| Formula | Symmetry | System | Method | Remark | Result | measured |
|---|---|---|---|---|---|---|
| VPd3 | Pm-3m | - | SevenNet-l3i5 (machine-learned potential) | - | mean atomic volume 14.9 Å3/atom | VPd3 (I4/mmm): volume = 14.34 Å³/atom (diffraction) |
| KBN2H6 | P21 | p-type transport | r²SCAN + SOC | The holes are so heavy that they may hop rather than move in bands, which the calculation assumes | maximum S²σ/τ at 300 K 15 ×10¹⁰ W/(m K² s); maximum S²σ/τ at 600 K 22 ×10¹⁰ W/(m K² s); maximum S²σ/τ at 900 K 24 ×10¹⁰ W/(m K² s) | - |
| CsNa2BO3 | Pmmn | - | GW (G₀W₀@r²SCAN) | - | calculated energy gap 4.91 eV | - |
| Ce | Cmcm | - | r2SCAN | - | hyperbolic spectral bandwidth Δ(ħω) 0.00 eV; interband ε2 averaged over 800–2500 nm 75 | - |